Within HSE06, the (010) surface of titanium tungsten cobalt germanide (Ti$_2$WCo$_3$Ge$_3$) (Amm2, orthorhombic) (film thickness 20.9 Å) is found to have a computed E$_g$ of 0.0 eV.
barium titanium oxide (Ba$_4$Ti$_3$O$_{10}$) (I4/mmm, tetragonal) was studied in GW (G0W0 from r2SCAN), where its computed E$_g$ equals 3.4 eV.
Within r²SCAN, inverse Heusler Mn$_2$CoSi (F$\bar{4}$3m, cubic) is found to have a computed E$_g$ of 0.0 eV.
Sc5Ru (C2/m) was studied in HSE06, where its computed E$_g$ equals 0.0 eV.
Within HSE06, iron niobium oxide (FeNbO$_4$) (Pnc2, orthorhombic) is found to have a computed E$_g$ of 3.6 eV. In experiments on FeNbO4 (phase not stated), the optical gap is 2.05 eV (indirect, photoelectrolysis quantum efficiency).
Within r2SCAN+U, thallium zinc plutonium chloride (TlZn$_2$PuCl$_8$) (R$\bar{3}$, rhombohedral) is found to have a computed E$_g$ of 1.9 eV.
Within HSE06, LaCuSbO (P4/nmm) is found to have a computed E$_g$ of 0.0 eV.
the La-Au-Sn compound La$_3$Au$_2$Sn$_4$ (C2/m, monoclinic) was studied in HSEsol+SOC, where its computed E$_g$ equals 0.0 eV.
Within HSE06, strontium tin sulfide (Sr$_2$SnS$_4$) (Ama2, orthorhombic) is found to have a computed E$_g$ of 3.6 eV.
the Ni-Cu compound NiCu$_5$ (P$\bar{3}$m1, trigonal) was studied in GGA-PBEsol, where its computed E$_g$ equals 0.0 eV.
Within G0W0 with spin-orbit coupling, Th$_2$GeO$_6$ (Ccce, orthorhombic) is found to have a computed E$_g$ of 6.7 eV.
Within GW (G0W0 from r2SCAN), MgCN$_2$ (R$\bar{3}$m, rhombohedral) (uniaxial strain ε = -1% along [0001]) is found to have a computed E$_g$ of 6.4 eV.
Within HSE06, Li$_2$CN$_2$ (I4/mmm, tetragonal) is found to have a computed E$_g$ of 4.9 eV.
wolframite-type MgMoO$_4$ was studied in r2SCANh, where its computed E$_g$ equals 3.8 eV. As measured, MgMoO4 (C2/m) has an optical gap of 4.97 eV (the energy at which the edge's Urbach tails converge, from 100 to 500 K, by optical absorption, on a single crystal).
Within HSE06, NH$_4$Ni(HCO$_2$)Cl$_2$ (C2/c, monoclinic) is found to have a computed E$_g$ of 4.3 eV.
tantalum sulfide (TaS$_2$) (R$\bar{3}$m, rhombohedral) (applied [11$\bar{2}$0]–[1$\bar{1}$00] shear of +6.75%) was studied in HSE06+D3(BJ), where its computed E$_g$ equals 0.0 eV.
Within HSE06, C8H16CuIN2 (C2221) is found to have a computed E$_g$ of 4.3 eV.
Within HSE06, barium magnesium tin sulfide (Ba$_2$MgSnS$_5$) (Cmc2$_1$, orthorhombic) is found to have a computed E$_g$ of 1.3 eV.
CdCu2SiS4 (Pmn21) was studied in HSE06, where its computed E$_g$ equals 2.3 eV. Experiment gives it a band gap of 2.45 eV (wurtz-stannite, 300 K, indirect).
Within HSE06, Pb$_3$As$_2$Te$_2$S$_4$ (R$\bar{3}$m, rhombohedral) is found to have a computed E$_g$ of 0.6 eV.
yttrium copper arsenide (Y$_3$Cu$_4$As$_4$) (Immm, orthorhombic) was studied in GGA-PBEsol, where its computed E$_g$ equals 0.0 eV.
ordered Zn$_{0.5}$Cd$_{0.5}$S$_{0.75}$Se$_{0.25}$ (P4/mmm, tetragonal) was studied in GGA-PBEsol, where its computed E$_g$ equals 0.0 eV.
C$_{13}$H$_6$F$_5$NO$_2$ (P$\bar{1}$, triclinic) was studied in HSE06, where its computed E$_g$ equals 3.6 eV.
sodium cerium silver selenide (NaCeAgSe$_3$) (P2$_1$/m, monoclinic) was studied in HSE06, where its computed E$_g$ equals 1.0 eV.